r²SCAN+U run on BaFe2Si2O8 (space group P-3) finished: largest atomic moment = 3.77 μB, magnetisation = 0.00 T, lead of parallel spins over the best other order = -4 meV per magnetic atom
GGA-PBEsol run on zinc-blende ZnS (space group F-43m) finished: calculated smallest direct gap = 2.095 eV; vs expt.: band gap 3.84 eV (β, zincblende)
r2SCAN meta-GGA run on Mo2MnCo2Ga (space group R-3m) finished: density = 9.20 g/cm³, cohesive energy = 4.47 eV/atom, states at Fermi level = 0.64 per eV per atom
r²SCAN+U run on CuMn2O4 (space group Imma) finished: density = 5.37 g/cm³, states at Fermi level = 0.09 per eV per atom; vs expt.: CuMn2O4 (Fd-3m): density 5.01 g/cm³
optB88-vdW run on fluorite-type CoSi2 finished: density of states within about 0.2 eV of the Fermi level = 0.354 states/eV per atom, mean Fermi velocity = 7.307 10⁵ m/s
r2SCAN meta-GGA run on Pt4PbSb3 (space group Imm2) finished: energy of formation = -0.41 eV/atom
r2SCAN meta-GGA run on Y2Pa2CH3 (space group P3m1) finished: energy of formation = -0.47 eV/atom
r²SCAN+D3(BJ) run on griceite (LiF) finished: volume = 8.0 Å³/atom; vs expt.: volume 8.17 Å³/atom (diffraction)
r2SCAN meta-GGA run on NaCoS2 (space group R-3m) finished: density = 3.76 g/cm³, energy above competing phases = 10 meV/atom, cohesive energy = 3.75 eV/atom
r2SCAN meta-GGA run on BaRuOsO6 (space group P2/m) finished: largest atomic moment = 1.32 μB, magnetisation = 0.00 T
r2SCAN meta-GGA run on LiZrOsSn (space group F-43m) finished: energy above competing phases = 57 meV/atom, states at Fermi level = 1.06 per eV per atom
r2SCAN meta-GGA run on FeB-type YCu finished: energy of formation = -0.24 eV/atom; vs expt.: YCu (Pm-3m): formation enthalpy -39 kJ/mol
r2SCAN meta-GGA run on Rb2CaSnO4 (space group P21/m) finished: density = 4.11 g/cm³, energy above competing phases = 51 meV/atom, cohesive energy = 4.35 eV/atom
r2SCAN meta-GGA run on Ca2HgAl (space group P4/mmm) finished: net moment = 0.00 μB/atom
GGA-PBE run on CsPt4Ge4 (space group I4/m) finished: density = 10.47 g/cm³, energy above competing phases = -31 meV/atom, cohesive energy = 4.64 eV/atom, states at Fermi level = 0.17 per eV per atom
a learned potential, Reuss's bound at 300 K, on a structure that the potential relaxed and DFT didn't run on NaCuTe (space group P-6m2) finished: Reuss bulk modulus at 300 K by a learned potential = 28 GPa
HSEsol run on Cs2PbF6 (space group P-3m1) finished: calculated least direct gap = 6.02 eV, density = 5.56 g/cm³, energy above competing phases = -65 meV/atom
r2SCAN meta-GGA run on AgGaSiSe4 (space group P1) finished: density = 4.74 g/cm³, energy above competing phases = 19 meV/atom, cohesive energy = 3.44 eV/atom; vs expt.: AgGaSiSe4 (orthorhombic): density 5.003 g/cm³ (180 K, calculated from X-ray cell)
G0W0 with the Bethe-Salpeter equation (from r²SCAN) run on LiSr4B3N6 (space group Im-3m) finished: energy of the lowest direct exciton by G0W0 and the Bethe-Salpeter equation = 4.26 eV, calculated binding energy of the exciton that the optical gap counts = 0.60 eV
GGA-PBE run on Gd6Mg2Zn (space group Immm) finished: volume = 28.9 Å³/atom
GGA-PBE run on KFe2F7 (space group I4/mmm) finished: volume = 13.7 Å³/atom
r2SCAN meta-GGA run on Ti2PbC (space group P63/mmc) finished: density = 8.39 g/cm³, cohesive energy = 5.63 eV/atom, states at Fermi level = 0.513 per eV per atom; vs expt.: density 8.55 g/cm³ (theoretical density from lattice parameters)
GGA-PBE run on ZrSi2(110) slab (space group Cmcm), 14.3 Å thick film (remark: doubtful: it includes the strain energy of another functional's geometry) finished: surface energy = 1.79 J/m2
GGA-PBEsol run on fcc Ir (space group Fm-3m), +3.6% strain applied along the [001] axis finished: phonon-limited resistivity at 300 K = 5.0 μΩ cm; vs expt.: unstrained Ir (Fm-3m): resistivity 5.3 μΩ cm (293 K)